Formula & Symmetry & System & Functional & Result & experiment \\
\hline
La$_3$Ni$_4$Si$_4$ & #139 & - & r2SCAN & density 6.26 g cm⁻³; signed distance to the hull of all other phases (positive above) 31 meV/atom; cohesive energy 5.20 eV/atom; density of states at the Fermi level 0.79 per eV per atom & - \\
Li2O & Fm-3m & +2.4% biaxial strain in the (111) plane & r2SCAN & cell volume per atom 8.2 Å³/atom & unstrained Li2O (Fm-3m): volume = 8.19 Å³/atom (diffraction) \\
zinc-blende cadmium telluride & #216 & - & PBEsol & electron effective mass m* 0.05 mₑ & electron mass = 0.1 m_e (zincblende, 300 K) \\
Rb$_2$Ni$_5$Se$_5$ & #87 & - & r2SCAN & density 5.38 g cm⁻³; signed distance to the hull of all other phases (positive above) 49 meV/atom; cohesive energy 3.70 eV/atom; density of states at the Fermi level 0.67 per eV per atom & - \\
Ta$_2$RuPt & #139 & - & BLYP & D(E) averaged from about 0.2 eV below to about 0.2 eV above E$_F$ 0.736 states/eV per atom; Fermi velocity averaged over the Fermi surface 5.375 10⁵ m/s & - \\
FeTiI$_4$ & #164 & - & r²SCAN+U+rVV10 & density 5.08 g cm⁻³; signed distance to the hull of all other phases (positive above) 9 meV/atom & - \\
LiBiNi$_2$O$_6$ & #146 & - & r2SCAN & density 6.89 g cm⁻³; signed distance to the hull of all other phases (positive above) 95 meV/atom; cohesive energy 4.20 eV/atom & - \\
ZrNi2Al5 & I4/mmm & - & r2SCAN & 300 K resistivity of 8-nm-wide square nanowires calculated with the r²SCAN functional 26.1 uOhm cm & - \\